{"compound": "amorphous As28Sb11Ge6Se43.5Te11.6", "method": "r2SCAN+D3", "remark": "a learned potential made the glass", "formation energy [eV/atom]": -0.051}
{"compound": "MoRh6Zn5", "space_group": "Cmmm", "method": "r2SCAN meta-GGA", "shear modulus [GPa]": 78.6, "Young's modulus [GPa]": 209, "Poisson ratio": 0.33, "density [g/cm³]": 10.6, "hydrostatic bulk modulus [GPa]": 208, "universal anisotropy index": 0.72}
{"compound": "trigonal Lu2CAt2", "space_group": "P-3m1, No. 164", "system": "T = 600 K", "method": "r2SCAN+rVV10", "median speed (heat carriers along the worst direction) [km/s]": 1.5, "median lifetime (heat carriers along the worst direction) [ps]": 44}
{"compound": "orthorhombic diiron silicide (Fe2Si)", "space_group": "Cmcm, No. 63", "method": "r2SCAN meta-GGA", "mean Bader basin volume (Fe) [Å³]": 10.8, "mean Bader basin volume (Si) [Å³]": 12.6}
{"compound": "rhombohedral strontium digermanide (SrGe2)", "space_group": "R-3m, No. 166", "method": "r2SCAN meta-GGA", "formation energy [eV per atom]": -0.54}
{"compound": "trigonal MgRh2ZnGa2", "space_group": "P-3m1, No. 164", "method": "HSE06 hybrid DFT", "lowest optical phonon at the zone centre (negative if imaginary) [cm⁻¹]": 77.59}
{"compound": "rhombohedral Zr2WTi2C5", "space_group": "R3m, No. 160", "system": "R3m site ordering, fraction of unlike pairs = 12%", "method": "r2SCAN meta-GGA", "density of states within about 0.4 eV of the Fermi level [states/eV per atom]": 0.209, "energy relative to the R-3m order with 0% unlike pairs [meV/atom]": 2.683}
{"compound": "monoclinic VMnSi4", "space_group": "C2/m, No. 12", "method": "r2SCAN meta-GGA", "mean spins with what they induce (Mn) [μB]": 0.67}
{"compound": "orthorhombic bismuth triborate (BiB3O6)", "space_group": "Pca21, No. 29", "method": "r2SCAN meta-GGA", "mean electron effective mass [electron masses]": 1.89}
{"compound": "triclinic CeHf3O8", "space_group": "P1, No. 1", "system": "T = 600 K", "method": "r2SCAN meta-GGA", "cubic forces at classical thermal displacements percent of harmonic": 18, "four phonon percent of heat carrying phonons scattering": 10, "tunnelling percent of conductivity": 27}
{"compound": "monoclinic LaMnN3", "space_group": "C2/m, No. 12", "method": "r2SCAN meta-GGA", "Neel temperature [K]": 980, "mean field temperature [K]": 2670, "Curie Weiss temperature [K]": 506, "magnon bandwidth [meV]": 854, "fastest magnon speed [km/s]": 170, "slowest magnon speed [km/s]": 27}
{"compound": "orthorhombic GeSi5", "space_group": "Fmm2, No. 42", "system": "using the SnSi5 cell parameters", "method": "GW (G₀W₀@r2SCAN)", "theoretical band gap [eV]": 0.41}
{"compound": "tetragonal ScW2Mo3", "space_group": "P4/mmm, No. 123", "method": "r2SCAN meta-GGA", "resistivity times mean free path along worst axis [×10⁻¹⁶ Ω m²]": 17.9}
{"compound": "rhombohedral perovskite lanthanum aluminate", "system": "silicon–fluorine complex (SiAl–FO)", "method": "HSE06 hybrid DFT", "binding energy (positive if they attract) (F_O(+1) + Si_Al(+1) → F_O–Si_Al(+2)) [eV]": -0.25}
{"compound": "trigonal SrMgVF6", "space_group": "P-31c, No. 163", "method": "r2SCAN+U", "remark": "without LO-TO splitting", "highest zone-center phonon frequency [cm⁻¹]": 529}
{"compound": "rhombohedral ZrH2Po", "space_group": "R3m, No. 160", "method": "r2SCAN meta-GGA", "energy above hull [meV/atom]": 6, "cohesive energy [eV/atom]": 3.65, "density [g/cm³]": 8.30, "formation energy with spin-orbit coupling [eV/atom]": -0.476}
{"compound": "orthorhombic hafnium titanate (HfTiO4)", "space_group": "P21212, No. 18", "method": "HSE06 hybrid DFT", "electronic permittivity": 5.00, "refractive index": 2.24, "birefringence": 0.100, "reflectance below the gap": 0.146, "electronic polarisability [Å³ per formula unit]": 9.20, "expt.": "HfTiO4 (orthorhombic, Pbcn): refractive index = 2.08 (film, at 550 nm, as deposited, XPS Hf:Ti 0.48:0.52)"}
{"compound": "Cs2Mn3Te4", "space_group": "Ibam", "method": "r2SCAN+rVV10", "mean Bader charge (Cs) [e]": 0.78, "mean Bader charge (Mn) [e]": 0.90, "mean Bader charge (Te) [e]": -1.07}
{"compound": "Ba3Sr2Ca4Mg3Si6O24", "space_group": "P3", "method": "a hybrid's calculation of manganese's light (HSE06 ΔSCF on r2SCAN+U's structure, scaled to measurement)", "energy of Mn²⁺'s emission [eV]": 1.896}
{"compound": "tetragonal BeCN2", "space_group": "I-4m2, No. 119", "method": "r2SCAN shifted to the HSE06 gap", "theoretical onset above band gap [eV]": 0.98, "onset of direct absorption at 10 per μm [eV]": 6.51, "direct absorption at 589 nm [per μm]": 0.00, "efficiency of an ideal solar cell 0.5 μm thick by direct absorption [%]": 0.0}
{"compound": "NaHS", "space_group": "P21/m", "system": "on the lattice of NaHSe", "method": "HSE06+BSE", "binding energy of the lowest direct exciton [eV]": 0.686, "energy of the lowest bright exciton [eV]": 3.275, "refractive index at 589 nm with excitons": 2.062}
{"compound": "In5BiSe", "space_group": "P1", "method": "r2SCAN+rVV10", "net magnetic moment [μB per atom]": 0.00}
{"compound": "orthorhombic Ti5Ga6", "space_group": "Cmmm, No. 65", "method": "r2SCAN meta-GGA", "lattice constant a [Å]": 4.026, "lattice constant b [Å]": 27.84, "lattice constant c [Å]": 3.103, "density [g/cm³]": 6.279, "mean distance to the nearest neighbour [Å]": 2.568}
{"compound": "tetragonal NaMg2GaO4", "space_group": "I-42m, No. 121", "method": "HSE06+BSE", "binding energy of the lowest direct exciton [eV]": 0.687, "energy of the lowest bright exciton [eV]": 4.190, "refractive index at 589 nm with excitons": 1.796}
{"compound": "SrSe2", "space_group": "I4/mcm", "system": "holes", "method": "HSE06 with spin–orbit coupling", "Seebeck coefficient at 600 K (doping 1e+18 per cm³) [μV/K]": 517, "Seebeck coefficient at 600 K (doping 1e+19 per cm³) [μV/K]": 321, "Seebeck coefficient at 600 K (doping 1e+20 per cm³) [μV/K]": 145, "Seebeck coefficient at 600 K (doping 1e+21 per cm³) [μV/K]": 50}
{"compound": "Ir2Rh7", "space_group": "P-31m", "system": "(11-20) surface, 7.0 Å film", "method": "r2SCAN meta-GGA", "mean distance to the nearest neighbour [Å]": 2.603, "distance between the film's outermost nuclei [Å]": 5.865, "shortest distance between two atoms [Å]": 2.583}
{"compound": "cubic SrY2S4", "space_group": "Fd-3m, No. 227", "method": "r2SCAN+rVV10", "field gradient Vzz (Sr) [×10²¹ V/m²]": 0.00, "field gradient Vzz (Y) [×10²¹ V/m²]": -3.78, "field gradient's asymmetry (Y)": 0.00, "field gradient Vzz (S) [×10²¹ V/m²]": -1.79, "field gradient's asymmetry (S)": 0.00, "quadrupole coupling size (S) [MHz]": 3.01}
{"compound": "orthorhombic LaRhC2", "space_group": "Amm2, No. 38", "method": "r2SCAN meta-GGA", "plasma frequency [eV]": 1.54, "rms Fermi velocity [×10⁵ m/s]": 3.03, "resistivity times mean free path [×10⁻¹⁶ Ω m²]": 65.6, "lowest plasma frequency [eV]": 1.31, "highest plasma frequency [eV]": 1.67, "resistivity times mean free path along best axis [×10⁻¹⁶ Ω m²]": 59.5}
{"compound": "tetragonal ordered Hg0.25Cd0.75Te", "space_group": "I-42m, No. 121", "system": "mercury-site vacancy (VHg)", "method": "r2SCAN+rVV10 with HSE06 band edges", "transition level above valence band (-1/-2) [eV]": 0.43, "transition level below conduction band (-1/-2) [eV]": 0.72}
{"compound": "cubic TiV2Mo", "space_group": "Fm-3m, No. 225", "method": "r2SCAN+SOC", "density of states within about 0.2 eV of the Fermi level [states/eV per atom]": 1.725}
{"compound": "Cr3Zr/a-ZrO2 interface", "method": "r2SCAN meta-GGA", "remark": "a learned potential made the glass; this method failed a lab check: effective work function on HfO₂", "effective work function [eV]": 3.748}
{"compound": "tetragonal NiRh4CuAl2", "space_group": "P4/mmm, No. 123", "method": "r2SCAN meta-GGA", "interband ε2 (0.5 eV)": 35, "interband ε2 (0.75 eV)": 46, "interband ε2 (1 eV)": 33, "interband ε2 (1.25 eV)": 29, "interband ε2 (1.5 eV)": 30, "interband ε2 (2 eV)": 27}